First-principles data

With r²SCANh, we obtain for Sr27Se20S6 (Fm-3m) a calculated smallest direct gap of 0.73 eV, a volumetric mass density of 4.23 g/cm^3 and a decomposition energy (negative if stable) of 14 meV/atom. With HSE06, we obtain for GdCoH6 (R-3m) a calculated smallest direct gap of 3.61 eV. Calculations on NiAlCr4S8 (F-43m) with HSE06 yield a calculated smallest direct gap of 1.85 eV. Calculations on tungsten dinitride (Fd-3m) with HSE06 yield a calculated smallest direct gap of 1.40 eV, a calculated fundamental gap including spin–orbit effects of 1.34 eV and a calculated SOC-corrected minimum direct gap of 1.34 eV. With HSE06, we obtain for V2Te2O9 (Fdd2) a calculated smallest direct gap of 3.75 eV, a volumetric mass density of 4.67 g/cm^3 and a decomposition energy (negative if stable) of 20 meV/atom. Experiment gives it an optical gap of 2.0 eV (roughly, from the cutoff near 620 nm, at an unstated temperature, by optical transmission, on a single crystal). Calculations on Si3As4 (I-42m) with HSE06 yield a calculated smallest direct gap of 1.15 eV. With HSE06, we obtain for C17H9F4N (P-1) a calculated smallest direct gap of 3.69 eV and a calculated fundamental gap including spin–orbit effects of 3.66 eV. With r²SCAN0, we obtain for diarsenic pentoxide (P212121) a calculated smallest direct gap of 5.25 eV. Calculations on Sb2TeS2 (P2/c) with HSE06 yield a calculated smallest direct gap of 0.67 eV and a calculated fundamental gap including spin–orbit effects of 0.28 eV. With HSE06, we obtain for CaBiCr2O6 (Pmn21) a calculated smallest direct gap of 0.35 eV. Calculations on tetragonal zircon bismuth orthovanadate with HSE06 yield a calculated smallest direct gap of 3.74 eV. Calculations on BaIn2Sb4 (Pnma) with HSE06 yield a calculated smallest direct gap of 0.65 eV and a calculated fundamental gap including spin–orbit effects of 0.49 eV. As measured, BaIn2Sb4 (Pnma) has a band gap of 0.1 eV (approximate). With HSE06, we obtain for La2NiCoO6 (R-3) a calculated smallest direct gap of 1.91 eV. Calculations on LiGaTiSiO6 (Cm) with PBEsol yield a calculated smallest direct gap of 2.32 eV. With HSE06, we obtain for LaTiTaO6 (Pna21) a calculated smallest direct gap of 4.60 eV, a calculated fundamental gap including spin–orbit effects of 4.58 eV and a calculated SOC-corrected minimum direct gap of 4.59 eV. Calculations on Ag3Au3Sn10P12 (R3m) with HSE06 yield a calculated smallest direct gap of 0.94 eV.